Calculated properties

- NdHO in P4/nmm, at 300 K: r2SCAN κph 14 W/(m K), κL (isotopically pure) 15 W/(m K), lattice thermal conductivity of a polycrystal with 100 nm grains 6.7 W/(m K), lattice heat diffusivity 7.6 mm²/s, isochoric heat capacity per unit volume 1.89 MJ/(m³ K), mode-heat-capacity-weighted average anharmonic linewidth as a percentage of frequency 1.7
- wakefieldite (yttrium orthovanadate), 300 K: r2SCAN lattice thermal conductivity along the a axis 8.1 W/(m K), lattice thermal conductivity κl in the b direction 8.1 W/(m K), κL along c 12 W/(m K) [experimental value: thermal conductivity = 8.9 W/(m K) (in the basal plane, 295 K, quasi-one-dimensional flash method), thermal conductivity = 9.5 W/(m K) (single crystal, along c, undoped, approximate literature average)]
- beta-lanthanum pentaborate, 600 K: r2SCAN κph 2.4 W/(m K), κL (isotopically pure) 2.4 W/(m K), lattice thermal conductivity of a polycrystal with 100 nm grains 2.1 W/(m K), lattice heat diffusivity 0.73 mm²/s, isochoric heat capacity per unit volume 3.29 MJ/(m³ K), mode-heat-capacity-weighted average anharmonic linewidth as a percentage of frequency 2.3
- LiSrSb in Pnma, at 600 K: r2SCAN+rVV10 κph 1.5 W/(m K), κL (isotopically pure) 1.6 W/(m K), lattice thermal conductivity of a polycrystal with 100 nm grains 1.3 W/(m K), lattice heat diffusivity 1.0 mm²/s, isochoric heat capacity per unit volume 1.50 MJ/(m³ K), mode-heat-capacity-weighted average anharmonic linewidth as a percentage of frequency 5.1
- PbZrO4 in I41md, at 600 K: r2SCAN lattice thermal conductivity along the a axis 4.7 W/(m K), lattice thermal conductivity κl in the b direction 4.7 W/(m K), κL along c 5.3 W/(m K)
- MgWO₄ (magnesium tungstate) in Pbcn, 300 K: r2SCAN lattice thermal conductivity along the a axis 5.8 W/(m K), lattice thermal conductivity κl in the b direction 5.3 W/(m K), κL along c 5.7 W/(m K)
- PbZrO₃ (lead zirconate) in P2₁/c, 600 K: r2SCAN lattice thermal conductivity along the a axis 1.5 W/(m K), lattice thermal conductivity κl in the b direction 1.9 W/(m K), κL along c 1.7 W/(m K)
- ZnCaBaP₂ in Cmc2₁, 300 K: r2SCAN+rVV10 lattice thermal conductivity along the a axis 4.2 W/(m K), lattice thermal conductivity κl in the b direction 1.6 W/(m K), κL along c 2.2 W/(m K)
- MnCaO₂ in Pmmn, 300 K: r2SCAN+U κph 4.7 W/(m K), κL (isotopically pure) 4.7 W/(m K), lattice thermal conductivity of a polycrystal with 100 nm grains 3.3 W/(m K), lattice heat diffusivity 1.6 mm²/s, isochoric heat capacity per unit volume 2.86 MJ/(m³ K), mode-heat-capacity-weighted average anharmonic linewidth as a percentage of frequency 6.1
- BaCo2(PO4)2 in R-3, at 600 K: r2SCAN+U lattice thermal conductivity along the a axis 2.6 W/(m K), lattice thermal conductivity κl in the b direction 2.6 W/(m K), κL along c 1.2 W/(m K)
- Li3NbO4 in Pmn21, at 300 K: r2SCAN lattice thermal conductivity along the a axis 12 W/(m K), lattice thermal conductivity κl in the b direction 10 W/(m K), κL along c 15 W/(m K)
- Al₂Sr₃P₄ in C2/c, 600 K: r2SCAN lattice thermal conductivity along the a axis 1.4 W/(m K), lattice thermal conductivity κl in the b direction 1.4 W/(m K), κL along c 1.2 W/(m K)
- SrNbF7 in P21/m, at 300 K: r2SCAN κph 1.2 W/(m K), κL (isotopically pure) 1.2 W/(m K), lattice thermal conductivity of a polycrystal with 100 nm grains 1.1 W/(m K), lattice heat diffusivity 0.45 mm²/s, isochoric heat capacity per unit volume 2.62 MJ/(m³ K), mode-heat-capacity-weighted average anharmonic linewidth as a percentage of frequency 5.4
- GaGd₃O₆ in Cmc2₁, 300 K: r2SCAN κph 5.0 W/(m K), κL (isotopically pure) 5.1 W/(m K), lattice thermal conductivity of a polycrystal with 100 nm grains 3.1 W/(m K), lattice heat diffusivity 2.1 mm²/s, isochoric heat capacity per unit volume 2.41 MJ/(m³ K), mode-heat-capacity-weighted average anharmonic linewidth as a percentage of frequency 2.0 [experimental value: thermal conductivity = 3.2 W/(m K) (polycrystal, 98% dense, 295 K, laser flash)]
- GaZnAgF₆ in P3̄1c, 300 K: r2SCAN lattice thermal conductivity along the a axis 1.9 W/(m K), lattice thermal conductivity κl in the b direction 1.9 W/(m K), κL along c 0.98 W/(m K)
- Li2MnO2 in P-3m1, at 300 K: r2SCAN+U κph 7.3 W/(m K), κL (isotopically pure) 7.3 W/(m K), lattice thermal conductivity of a polycrystal with 100 nm grains 5.3 W/(m K), lattice heat diffusivity 2.1 mm²/s, isochoric heat capacity per unit volume 3.41 MJ/(m³ K), mode-heat-capacity-weighted average anharmonic linewidth as a percentage of frequency 3.7
- SrMnSe₂O₈ in R3̄, 300 K: r2SCAN+U lattice thermal conductivity along the a axis 1.0 W/(m K), lattice thermal conductivity κl in the b direction 1.0 W/(m K), κL along c 1.0 W/(m K)
- AgRhGeS4 in Imma, at 300 K: r2SCAN lattice thermal conductivity along the a axis 4.9 W/(m K), lattice thermal conductivity κl in the b direction 5.4 W/(m K), κL along c 5.0 W/(m K)
- Mn₂HPO₃F₂ in Pnma, 600 K: r2SCAN+U κph 2.0 W/(m K), κL (isotopically pure) 2.0 W/(m K), lattice thermal conductivity of a polycrystal with 100 nm grains 1.8 W/(m K), lattice heat diffusivity 0.66 mm²/s, isochoric heat capacity per unit volume 3.00 MJ/(m³ K), mode-heat-capacity-weighted average anharmonic linewidth as a percentage of frequency 5.9
- Zn₂BaSi₂O₇ in Cmcm, 300 K: r2SCAN κph 2.8 W/(m K), κL (isotopically pure) 2.8 W/(m K), lattice thermal conductivity of a polycrystal with 100 nm grains 2.0 W/(m K), lattice heat diffusivity 1.3 mm²/s, isochoric heat capacity per unit volume 2.09 MJ/(m³ K), mode-heat-capacity-weighted average anharmonic linewidth as a percentage of frequency 2.4
- W₂CaO₆ in C2/m, 600 K: r2SCAN+U κph 3.1 W/(m K), κL (isotopically pure) 3.1 W/(m K), lattice thermal conductivity of a polycrystal with 100 nm grains 2.6 W/(m K), lattice heat diffusivity 1.1 mm²/s, isochoric heat capacity per unit volume 2.88 MJ/(m³ K), mode-heat-capacity-weighted average anharmonic linewidth as a percentage of frequency 4.2
- Na4Ga3Ge3O12I in P-43n, at 300 K: r2SCAN κph 2.4 W/(m K), κL (isotopically pure) 2.4 W/(m K), lattice thermal conductivity of a polycrystal with 100 nm grains 1.6 W/(m K), lattice heat diffusivity 1.3 mm²/s, isochoric heat capacity per unit volume 1.84 MJ/(m³ K), mode-heat-capacity-weighted average anharmonic linewidth as a percentage of frequency 2.7
- SnScAgSe₄ in Imma, 300 K: r2SCAN+rVV10 κph 1.8 W/(m K), κL (isotopically pure) 1.9 W/(m K), lattice thermal conductivity of a polycrystal with 100 nm grains 1.2 W/(m K), lattice heat diffusivity 1.2 mm²/s, isochoric heat capacity per unit volume 1.57 MJ/(m³ K), mode-heat-capacity-weighted average anharmonic linewidth as a percentage of frequency 3.4
- tetragonal niobium oxyphosphate, 600 K: r2SCAN lattice thermal conductivity along the a axis 5.2 W/(m K), lattice thermal conductivity κl in the b direction 5.2 W/(m K), κL along c 3.7 W/(m K)